{"compound": "B-tantalum pentoxide", "system": "Er(Ta)", "method": "r²SCAN with HSE06 band edges", "remark": "further charges may be stable", "unpaired electrons outside 4f shells (charge 0)": 0.00, "unpaired electrons outside 4f shells (charge -1)": 1, "unpaired electrons outside 4f shells (charge -2)": 0.00}
{"compound": "alpha-cristobalite GeO2", "space_group": "P41212", "method": "evGW0@r²SCAN", "calculated smallest direct gap [eV]": 6.659, "measured": "GeO2 (rutile, P42/mnm): band gap 4.68 eV"}
{"compound": "MoPdPt", "space_group": "Pmmn", "method": "r2SCAN", "states at Fermi level with spin-orbit coupling [per eV per atom]": 0.66}
{"compound": "ordered Mg0.2Cd0.8Te", "space_group": "No. 119", "method": "r²SCAN+rVV10", "hole mass (in the ab plane) [m_e]": 0.63, "hole mass (along c) [m_e]": 0.83}
{"compound": "CsRbAl6Ge2Sb4", "space_group": "No. 31", "method": "HSE06", "magnetic moment [μB/atom]": 0.00}
{"compound": "AgVTeO6", "space_group": "No. 163", "method": "r2SCAN", "gap slope with pressure [meV/GPa]": -47.2, "calculated gap slope with log volume [eV]": 3.09, "calculated least direct gap slope with log volume [eV]": 2.37, "hydrostatic bulk modulus [GPa]": 65.5}
{"compound": "Sc4Ru2GaSn", "space_group": "No. 166", "method": "r2SCAN", "interband ε2 (0.5 eV)": 34, "interband ε2 (0.75 eV)": 34, "interband ε2 (1 eV)": 42, "interband ε2 (1.25 eV)": 22, "interband ε2 (1.5 eV)": 17, "interband ε2 (2 eV)": 12}
{"compound": "Cd2Sn2AsP2Sb", "space_group": "No. 5", "method": "r2SCAN", "mean distance from As to its 4 nearest neighbours [Å]": 2.636, "mean distance from P to its 4 nearest neighbours [Å]": 2.580}
{"compound": "C2H4ClF6OSb", "space_group": "No. 14", "method": "r²SCAN+rVV10", "nearest neighbours (H–C) [Å]": 1.08, "nearest neighbours (C–O) [Å]": 1.25, "nearest neighbours (C–Cl) [Å]": 1.65, "nearest neighbours (Sb–F) [Å]": 1.89}
{"compound": "L12 Cu3Al", "method": "r2SCAN", "remark": "without LO-TO splitting", "highest zone-center phonon [cm-1]": 305}
{"compound": "InAg2Sn4", "space_group": "No. 12", "system": "fixed PdAg2Sn4 cell", "method": "rev-vdW-DF2", "density of states within about 0.2 eV of the Fermi level [states/eV per atom]": 0.424}
{"compound": "Zr3Al2O(110) surface", "space_group": "No. 213", "system": "terminated by 2 Zr over 2 Al", "method": "r2SCAN", "tensile surface stress averaged over directions [N/m]": 1.7}
{"compound": "BaRh2Bi2", "space_group": "Fddd", "method": "r²SCAN+rVV10", "nearest neighbours (Rh–Bi) [Å]": 2.66, "nearest neighbours (Ba–Rh) [Å]": 3.48}
{"compound": "Cu4MnTe4", "space_group": "No. 121", "method": "SevenNet-0 (machine-learned potential)", "volume [Å³/atom]": 23.9}
{"compound": "Ti6CuBi2", "space_group": "No. 189", "method": "r2SCAN", "largest spin moment within a sphere [μB]": 0.67}
{"compound": "Ba2IrCu", "space_group": "No. 160", "method": "r²SCAN+SOC", "calculated band gap [eV]": 0.00}
{"compound": "Y4MgSe5", "space_group": "No. 87", "method": "r2SCAN", "absorption of a small sphere in water (400 to 700 nm) [μm²/μm³]": 41, "absorption of a small sphere in water (700 to 1350 nm) [μm²/μm³]": 9.8}
{"compound": "MgBe2ZnS4", "space_group": "No. 111", "system": "under biaxial strain of +2% in the (001) plane", "method": "SevenNet-0 (machine-learned potential)", "lowest optical phonon at the zone centre (negative if imaginary) [cm⁻¹]": 109.2}
{"compound": "LiYCdBr6", "space_group": "No. 163", "method": "r²SCAN+rVV10 shifted to the HSE06 gap", "refractive index at 589 nm (across c)": 1.99, "refractive index at 589 nm (along c)": 1.97}
{"compound": "enargite-type copper thiophosphate", "method": "HSEsol", "lattice constant a [Å]": 7.198, "lattice constant b [Å]": 6.261, "lattice constant c [Å]": 6.009, "measured": "a = 7.282, b = 6.339, c = 6.075 Å (diffraction, on the paper's own axes)"}
{"compound": "scheelite-type strontium molybdate", "space_group": "No. 88", "system": "V(Sr), growth conditions most conducive to defect formation", "method": "r²SCAN with HSE06 band edges", "remark": "further charges may be stable", "formation energy with Fermi level in mid gap [eV]": 1.77}
{"compound": "BaAgSF", "space_group": "No. 129", "system": "Ag(Ba)", "method": "HSE06", "transition level above valence band (0/-1) [eV]": 0.07, "transition level below conduction band (0/-1) [eV]": 2.45}
{"compound": "ordered In1.5Al0.5O3", "space_group": "No. 148", "method": "r2SCAN", "Frohlich coupling (hole)": 4.7, "Frohlich coupling (electron)": 1.1}
{"compound": "Rb3Cr(O2)4", "space_group": "No. 121", "method": "r2SCAN", "mean spins with what they induce (Cr) [μB]": 1}
{"compound": "F-43m DyNiSb(100) on P3121 Te(10-10)", "method": "r²SCAN+rVV10 with HSE06 band edges", "remark": "4f levels left out", "valence offset (film less substrate) [eV]": 0.04, "conduction offset (film less substrate) [eV]": 0.06}
{"compound": "K4ZnP2", "space_group": "No. 166", "method": "r²SCAN+rVV10", "bulk over shear modulus": 2.17, "longitudinal sound speed [km/s]": 3.95, "transverse sound speed [km/s]": 2.11, "mean sound speed [km/s]": 2.36, "Debye temperature [K]": 218, "minimum lattice thermal conductivity [W/(m K)]": 0.44}
{"compound": "Cs2UI4F2", "space_group": "No. 12", "method": "r²SCAN+U", "electron density of states mass [m_e]": 22, "effective density of conduction states at 300 K [per cm³]": 2.7e+21, "distance to the next conduction band of its spin [eV]": 0.00, "distance to the conduction bottom of the other spin [eV]": 0.59, "hole mass [m_e]": 2.7, "hole density of states mass [m_e]": 1.6}
{"compound": "ordered Ga0.5Al0.5N(010) surface", "space_group": "No. 33", "system": "slab thickness = 12.6 Å", "method": "r2SCAN", "surface electron affinity [eV]": 3.08}
{"compound": "LaHf2Ir2", "space_group": "I4/mmm", "system": "(104) surface", "method": "r2SCAN", "surface energy [J/m2]": 1.65}
{"compound": "Hf3PdCoAuAl3", "space_group": "P-6", "method": "PET-OMat-S (machine-learned potential)", "elastic constant C44 [GPa]": 84.74, "Poisson's ratio (Hill average)": 0.320, "longitudinal speed of sound in a polycrystal [km/s]": 4.434, "transverse speed of sound in a polycrystal [km/s]": 2.282, "elastic Debye temperature [K]": 294.6}
{"compound": "La3Pd2Al9", "space_group": "Immm", "method": "r2SCAN", "volume [Å³/atom]": 20.4}
{"compound": "Ca3Ag2Al4", "space_group": "No. 12", "method": "r2SCAN", "width of hyperbolic range [eV]": 0.00, "mean interband ε2 from 800 to 2500 nm": 32}